DFT-HSE06 predicts that In₂Ga₂PAs₃ (P3m1) (pressurized to 4 GPa) has a calculated minimum direct energy gap of 0.744 eV.
DFT-HSE06 predicts that Zn₂MgO₃ (P-3m1) has a calculated minimum direct energy gap of 3.662 eV. When Zn2MgO3 (alloy, P63mc) is measured, the band gap is 3.99 eV (film, optical transmission).
DD-RSH-CAM predicts that LuNbO₄ (C2/m) (fixed GaNbO₄ cell) has a calculated minimum direct energy gap of 6.822 eV.
PBEsol+D3(BJ) predicts that InGa₂TeSe₂ (P3m1) has a calculated minimum direct energy gap of 0.154 eV.
HISS gives a (100)-oriented surface of Bi₂S₂Se (Immm) (12.2 Å thick) (remark: doubtful: the cells may differ in a second way, such as a distortion that only some of them made, so their differences needn't come from the stated change) a calculated minimum direct energy gap of 2.121 eV.
optB86b-vdW predicts that quartz (SiO₂) (P3₂21) has a calculated minimum direct energy gap of 6.205 eV. Measurements on SiO2 (P42/mnm) find an optical gap of 8.75 eV (single crystal, 290 K, optical absorption threshold).
DFT-HSE06 gives Ba2HgGe (Fm-3m) (remark: doubtful) a calculated minimum direct energy gap of 0.429 eV.
DFT-r2SCAN predicts that Ag₃PSe₄ (Pmn2₁) ((001) plane strained biaxially by +3%) has a calculated minimum direct energy gap of 0.881 eV.
HSE06+D3(BJ) predicts that C₆H₅I₂N (P2₁2₁2₁) (under biaxial strain of +2% in the (010) plane, other dimensions fixed) has a calculated minimum direct energy gap of 3.811 eV.
evGW0@r2SCAN gives CdZn₃SnO₆ (R3m) a calculated minimum direct energy gap of 1.281 eV.
DFT-HSE06 predicts that Mg₃ZnO₄ (P4/mmm) has a calculated minimum direct energy gap of 5.370 eV.
TASK predicts that LaGaSe2 (P21) (+3% biaxial strain in the (001) plane, other dimensions held) has a calculated minimum direct energy gap of 1.577 eV.
HSE12 predicts that Fr₆S₂IBr (P-6m2) has a calculated minimum direct energy gap of 2.591 eV.
DFT-HSE06 gives half-Heusler TaRuSb a calculated minimum direct energy gap of 2.615 eV.
GW (G0W0 from HSE06) predicts that NbIrPb (F-43m) has a calculated minimum direct energy gap of 1.897 eV.
GW (G0W0 from PBE) predicts that PbTi₂O₅ (Pmmn) (pressurized to 1.5 GPa) has a calculated minimum direct energy gap of 4.426 eV.
GW (G0W0 from LDA) predicts that rock salt NaCl (Fm-3m) has a calculated minimum direct energy gap of 8.099 eV. Experiment gives it a band gap of 8.97 eV.
DFT-HSE06 gives Ni₃ZnO₇ (R-3) ((0001) plane strained biaxially by +1%) a calculated minimum direct energy gap of 2.599 eV, an E_strain of 2.329 meV per atom and an average in-plane normal stress (+ tensile, − compressive) of 3.780 GPa.
DFT-PBEsol predicts that Ga₂Te₃ (I4₁md) has a calculated minimum direct energy gap of 1.032 eV.
DFT-HSE06 gives Pb₃MgZnTe₅ (R3m) (remark: doubtful: the gap is so narrow that the bands may be crossed or inverted) a calculated minimum direct energy gap of 1.145 eV.
GW (G0W0 from PBE) gives Li₂TlAsI₆ (R-3) (ε_[0001] = +2%, uniaxial) a calculated minimum direct energy gap of 3.051 eV.
mBEEF gives Sc₂AlGaN₄ (C2/m) ((001) plane strained biaxially by +1.2%) a calculated minimum direct energy gap of 2.085 eV.
DFT (LDA) gives Cs2Al2Sb2S (C2/m) a calculated minimum direct energy gap of 0.990 eV.
DFT-HSE06 gives Ba₂SrCaTe₄ (P2/m) a calculated minimum direct energy gap of 2.283 eV and a directionally averaged hole effective mass (harmonic mean) of 0.401 m_0.